Computed values

1. VB(001) slab [I4₁/amd]: r2SCAN surface energy 4.10 J/m2
2. Ta₂NbRu₃ [Pmma]: r2SCAN field gradient Vzz (Ta) -3.05 ×10²¹ V/m², field gradient's asymmetry (Ta) 0.53, quadrupole coupling size (Ta) 234 MHz, highest NQR line (Ta) 48.7 MHz, field gradient Vzz (Nb) 2.13 ×10²¹ V/m², field gradient's asymmetry (Nb) 0.48
3. Ti2B3 [Cmcm]: r2SCAN rms displacement at 298 K (Ti, a) 0.048 Å, rms displacement at 298 K (Ti, b) 0.047 Å, rms displacement at 298 K (Ti, c) 0.048 Å, rms displacement at 298 K (B, a) 0.062 Å, rms displacement at 298 K (B, b) 0.057 Å, rms displacement at 298 K (B, c) 0.054 Å
4. SrMg₂RhGa [P4/mmm]: r2SCAN bulk modulus 57 GPa
5. monoclinic CeNbO₄, at a temperature of 300 K: r2SCAN+U cubic forces at classical thermal displacements percent of harmonic 15, four phonon percent of heat carrying phonons scattering 15, tunnelling percent of conductivity 14
6. LuNi₂B₂C [I4/mmm]: rVV10 elastic constant C33 301 GPa, elastic constant C44 53.9 GPa, elastic constant C66 135 GPa; vs measured: C33 = 306.8 GPa (77 K, ultrasonic phase method), C44 = 59.7 GPa (77 K, ultrasonic phase method), C66 = 157.1 GPa (77 K, ultrasonic phase method)
7. Li2US3 [C2/m]: r2SCAN magnetisation 0.19 T, spin polarisation at Fermi level 100 %
8. Pd6P [P21/c]: r2SCAN mean interband ε2 from 800 to 2500 nm 45
9. PaTl₂Po₃ [C2/m]: r2SCAN+rVV10 energy above hull 0.0 meV/atom, cohesive energy 3.64 eV/atom, density 9.30 g/cm³, formation energy with spin-orbit coupling -0.390 eV/atom
10. FeCo₄ [I4/m]: r2SCAN + spin-orbit coupling orbital moments (spins along c, Co) 0.066 μB, orbital moments (spins along a, Co) 0.065 μB
11. Ca₂BiAt [R3̄m]: r2SCAN+rVV10 hole mass (in the ab plane) 0.87 m_e, hole mass (along c) 1.8 m_e
12. Y2C2Se [C2/c]: r2SCAN mean interband ε2 from 800 to 2500 nm 22
13. NiPdZn4 [C2/m]: r2SCAN plasma frequency 7.19 eV, rms Fermi velocity 9.04 ×10⁵ m/s, resistivity times mean free path 9.13 ×10⁻¹⁶ Ω m², lowest plasma frequency 5.78 eV, highest plasma frequency 7.90 eV, resistivity times mean free path along best axis 7.81 ×10⁻¹⁶ Ω m²
14. CoAlO₃ [P6₃/mmc], NSP calculation: r2SCAN density 5.01 g/cm³, cohesive energy 5.61 eV/atom
15. Zr₂Zn₂Sn [Cmmm]: PBEsol lowest optical phonon at the zone centre (negative if imaginary) 92.23 cm⁻¹, electron-phonon coupling constant λ 0.273, electrons' mean free path at 300 K 6.045 nm
16. BaNi2Si2 [Cmcm]: r2SCAN rms displacement at 298 K (Ba, a) 0.137 Å, rms displacement at 298 K (Ba, b) 0.091 Å, rms displacement at 298 K (Ba, c) 0.090 Å, rms displacement at 298 K (Ni, a) 0.070 Å, rms displacement at 298 K (Ni, b) 0.075 Å, rms displacement at 298 K (Ni, c) 0.103 Å